DFT results

Al2 As3 In1 (space group I-4m2)
functional: DFT-LDA
calculated E_g: 0.97 eV

Ni3Bi4 (space group C2/m)
functional: DFT-LDA
calculated E_g: 0.00 eV

Ba2PtRhN2 (space group Pmmm)
functional: r2SCAN meta-GGA
calculated E_g: 0.00 eV

Ca2 H6 Ir1 (space group Fm-3m)
functional: HSE06 hybrid DFT
calculated E_g: 0.00 eV

B2PSb (space group R3m)
functional: PBE+D3
calculated E_g: 0.35 eV

Cd2 I6 Sr1 (space group P-31m)
functional: DD-RSH-CAM with spin-orbit coupling
calculated E_g: 4.25 eV

stishovite (SiO2) (space group P42/mnm), -3.6% uniaxial strain along [110]
functional: GLLB-SC
calculated E_g: 8.96 eV
experimental value: unstrained SiO2 (P42/mnm): optical gap = 8.75 eV (single crystal, 290 K, optical absorption threshold)

PNS (space group Cc)
functional: r²SCAN+rVV10
calculated E_g: 3.16 eV

Mg9Bi8 (space group R3m)
functional: r²SCAN+rVV10
calculated E_g: 0.21 eV

B1 Mo1 Si1 W1 (space group P3m1), lattice parameters set to WMoCSi values
functional: DFT (PBE)
calculated E_g: 0.00 eV

C1 F1 Lu1 N2 (space group Pmmm)
functional: an optimally tuned hybrid with spin-orbit coupling
calculated E_g: 6.06 eV

chalcopyrite AgAlTe2
functional: DD-RSH-CAM with spin-orbit coupling
calculated E_g: 2.29 eV
experimental value: band gap = 2.35 eV